Calculated properties

V2MoFe [Fm-3m], on the lattice of V2CrFe | revTPSS | magnetization M: 0.00 Bohr magnetons per atom
Nb$_2$CSb MAX phase | MACE-MPA-0 (machine-learned potential) (remark: without LO-TO splitting) | highest Γ-point phonon frequency: 500 1/cm
SnGe$_3$Te$_4$ [Pmmm] | HSE06 | calculated bandgap: 0.00 eV
PdCuZn2 [P4/mmm] | r²SCAN | electric field gradient V$_{zz}$ at Pd: 2.75 ×10²¹ V/m² | EFG asymmetry (Pd): 0.00 | absolute value of the nuclear quadrupole coupling constant of palladium: 43.8 MHz | max. NQR freq. (Pd): 13.1 MHz | electric field gradient V$_{zz}$ at Cu: 3.10 ×10²¹ V/m² | EFG asymmetry (Cu): 0.00
Ti$_3$Fe$_2$Ga [P4/mmm] | r²SCAN | average QTAIM atomic volume of Ti: 10.6 Å^3 | average QTAIM atomic volume of Fe: 17.1 Å^3 | average QTAIM atomic volume of Ga: 19.1 Å^3
LaAuSb$_2$ [P4/nmm] | HSE06 | volume: 26.1 Å^3/atom; vs observed: volume = 25.66 Å³/atom (diffraction)
HgZn(SeCN)4 [I-4] | r²SCAN | electron effective mass m$_n$* (density of states): 1.6 m0 | 300 K effective density of conduction-band states N$_C$: 5e+19 cm^-3 | splitting between the lowest and second-lowest conduction bands: 1.57 eV | effective hole mass: 4.8 m0 | m*$_{DOS}$,h: 8.7 m0 | VB effective density of states at 300 K: 6.4e+20 cm^-3
a-GeTeSe (atomic ratio Ge:Te:Se = 31:36:33) | r²SCAN (remark: a learned potential made the glass) | DC dielectric constant: 17.262